DFT results

Sr4Zr4O11 in No. 1 / r²SCAN / ΔE_hull: 58 meV per atom / cohesive energy Ec: 6.63 eV per atom / density ρ: 5.31 g cm⁻³
rock-salt GaAs in Fm-3m, on the lattice of GaP / PET-MAD-S 1.6 (machine-learned potential) / polycrystalline longitudinal sound velocity: 5.492 km/s / polycrystalline transverse sound velocity: 2.709 km/s / elastic-constant Debye temperature TD: 354.4 K; vs measured: unstrained GaAs (F-43m): longitudinal speed of sound 5.12 km/s, transverse speed of sound 3.35 km/s (single crystal, 300 K, piezoelectrically active shear mode); unstrained GaAs (zinc blende, F-43m): Debye temperature 360 K (calorimetric)
Be2SnSiP4 in No. 82, (001) in-plane biaxial strain of +3%, no out-of-plane cell relaxation / r²SCAN / lowest zone-centre optic mode frequency (negative when imaginary): 142.8 cm-1 / ⟨ε∞⟩: 9.315 / mean long-wavelength refractive index: 3.052
SrMgZrPt2 in I-4m2 / r²SCAN / electronic DOS at the Fermi energy: 0.75 per eV per atom
LaYNi2Ge4 in No. 38 / PBEsol+DMFT / largest long-lived d-shell local moment in the paramagnetic state: 0.047 μB / maximum instantaneous local moment of a d shell: 0.986 μB / quasiparticle mass enhancement factor m*/mb: 1.099
amorphous In29.4Zn13.2O57.4 / r²SCAN with HSE06's shift (remark: a learned potential made the glass) / index of refraction at 633 nm: 2.160
B3NP2 in No. 44 / r²SCAN / E_f: -0.43 eV per atom
chalcopyrite beryllium silicon nitride in No. 122 / PET-MAD-S 1.6 (machine-learned potential) / mean atomic volume: 8.3 A^3/atom; vs measured: BeSiN2 (Pna21): volume 8.36 Å³/atom (diffraction)
C6H17SbN2O5 in No. 2, cell parameters taken from C6H17AsN2O5 / HSE06+D3 / nearest-neighbor distance averaged over all atoms: 1.132 Å / mean bond length between the Sb site and its 4 nearest neighbours: 1.876 Å
TiNbV4 in F-43m / r²SCAN / net magnetic moment μ: 0.26 μB per atom
YPd4P2 in No. 136 / r²SCAN / net magnetic moment μ: 0.00 μB per atom
kesterite Ag2ZnSnTe4 / r²SCAN+rVV10 and r²SCAN (remark: signs depend on the cell's orientation) / e14 coefficient: -0.10 C/m2 / e15 coefficient: 0.00 C/m2 / e31 coefficient: -0.01 C/m2 / e36 coefficient: -0.03 C/m2
Ru4FeGa5 in P4/mmm, (101) surface, 11.7 Å film / GGA-PBEsol / DOS within ~0.2 eV of EF: 0.835 states/eV per atom / spin polarisation of the electronic states near the Fermi level: -7.27 % / largest atomic spin magnetic moment: 2.103 μB
Rb3AsO3 in No. 198 / r²SCAN shifted to the HSE06 gap / photon energy at which the direct absorption coefficient reaches 10 μm⁻¹: 4.57 eV / α at 589 nm (direct transitions only): 0.00 per μm / ideal solar cell efficiency for a 0.5 μm thick absorber with direct absorption only: 0.0 %
Rb4CeNp3S8 in No. 166 / r²SCAN+rVV10 / abs(m_spin) on Ce (SOC): 1.03 μB / abs(m_spin) on Np (SOC): 3.51 μB / net spin moment with SOC: 12.60 μB per formula unit
Ba3Pd7B2 in No. 166 / r²SCAN / minimum palladium–boron bond distance d_min: 2.18 Å / nearest-neighbour Pd–Pd distance: 2.83 Å / minimum barium–palladium bond distance d_min: 3.21 Å